{"formula": "BaSr3O4", "sg": "Cmmm", "case": "Ba on Sr's site, site 4f at 0.25 0.25 0.5, in the growth that favours it most", "xc": "r2SCAN with HSE06 band edges", "defect formation energy at the valence band maximum (q = 0) [eV]": 0.17}
{"formula": "A-type La2O3", "case": "Au interstitial", "xc": "r2SCAN with HSE06 band edges", "remark": "further charges may be stable", "(2+/+) thermodynamic transition level above the valence band edge [eV]": 1.62, "(2+/+) thermodynamic transition level below the conduction band edge [eV]": 3.67, "(+/−) thermodynamic transition level above the valence band edge [eV]": 3.16, "(+/−) thermodynamic transition level below the conduction band edge [eV]": 2.13}
{"formula": "β-Ga2O3", "case": "Ga-site W, site 4i at 0.34 0 0.19", "xc": "HSE06", "(3+/2+) thermodynamic transition level above the valence band edge [eV]": 1.71, "(3+/2+) thermodynamic transition level below the conduction band edge [eV]": 2.50, "(2+/+) thermodynamic transition level above the valence band edge [eV]": 2.84, "(2+/+) thermodynamic transition level below the conduction band edge [eV]": 1.37, "(+/0) thermodynamic transition level above the valence band edge [eV]": 3.91, "donor ionization energy (+/0) [eV]": 0.30}
{"formula": "Al3Pu(BO3)4", "sg": "No. 5", "xc": "r2SCAN", "DOS effective mass md* of the conduction band [mₑ]": 13, "effective DOS Nc (T = 300 K) [cm⁻³]": 1.2e+21, "energy offset of the next same-spin conduction band [eV]": 0.01, "opposite-spin CB edge relative to the overall CB minimum [eV]": 1.64, "effective mass of holes [mₑ]": 46, "density-of-states mass md* for holes [mₑ]": 12}
{"formula": "monoclinic BaBiO3", "sg": "No. 12", "case": "+2% biaxial strain in the (001) plane", "xc": "SevenNet-l3i5 (machine-learned potential)", "lowest ω_opt(Γ) (< 0 if imaginary) [1/cm]": 25.76}
{"formula": "Ti5Mo", "sg": "No. 2", "xc": "r2SCAN", "remark": "metallic, and in good metals electrons carry most of the heat", "B/G": 2.41, "speed of longitudinal sound waves [km s⁻¹]": 5.98, "transverse speed of sound [km s⁻¹]": 3.09, "Debye sound velocity vD [km s⁻¹]": 3.46, "θD [K]": 402, "κph,min [W/mK]": 1.0}
{"formula": "Sc3HfSi8", "sg": "No. 25", "xc": "r2SCAN", "color coordinate L*": 78, "CIE a*": 1, "CIELAB b*": 5, "C* (CIELAB color)": 5}
{"formula": "Mg3Zn2In", "sg": "No. 65", "xc": "r2SCAN", "imaginary part of the interband dielectric function at 3 eV": 7.7, "imaginary part of the interband dielectric function at 5 eV": 1.1}
{"formula": "VMo", "case": "(001) film, about 12 Å thick ({100} on the underlying cubic axes), with Cr for the outermost Mo", "xc": "PBEsol+SOC", "remark": "doubtful", "net spin moment [Bohr magnetons per atom]": 0.38}
{"formula": "Al2SnSe", "sg": "No. 122", "case": "on the lattice of Al2SnTe", "xc": "HSE12s", "calculated E_gap [eV]": 0.88}
{"formula": "Sr2Pd3GaSi4", "sg": "No. 115", "xc": "r2SCAN", "calculated E_gap [eV]": 0.00}
{"formula": "YbFe2Ge2", "sg": "No. 139", "case": "spins alternating (001) planes", "xc": "r2SCAN", "calculated E_gap [eV]": 0.00, "experiment": "YbFe2Ge2 (I4/mmm): band gap = 0 eV (a metal, no gap)"}
{"formula": "RbAmO2(CO3)", "sg": "No. 194", "xc": "r2SCAN", "DOS effective mass md* of the conduction band [mₑ]": 19, "effective DOS Nc (T = 300 K) [cm⁻³]": 2.1e+21, "energy offset of the next same-spin conduction band [eV]": 0.01, "effective mass of holes [mₑ]": 1.9, "density-of-states mass md* for holes [mₑ]": 3.0, "NV (300 K) [cm⁻³]": 1.3e+20}
{"formula": "La3Zn4Al2", "sg": "No. 12", "xc": "r2SCAN", "stiffness coefficient c44 [GPa]": 42.6, "stiffness coefficient c55 [GPa]": 25.2, "stiffness coefficient c66 [GPa]": 43.3, "stiffness coefficient c15 [GPa]": -4.2, "stiffness coefficient c25 [GPa]": 3.3, "stiffness coefficient c35 [GPa]": -12.3}
{"formula": "Cr5Te6Se2", "sg": "No. 12", "xc": "r2SCAN", "stiffness coefficient c46 [GPa]": -3.4}
{"formula": "Y3Sc2Al3O12 garnet", "xc": "r2SCAN", "calculated E_gap [eV]": 4.96, "experiment": "band gap = 6.0 eV (garnet, 298 K)"}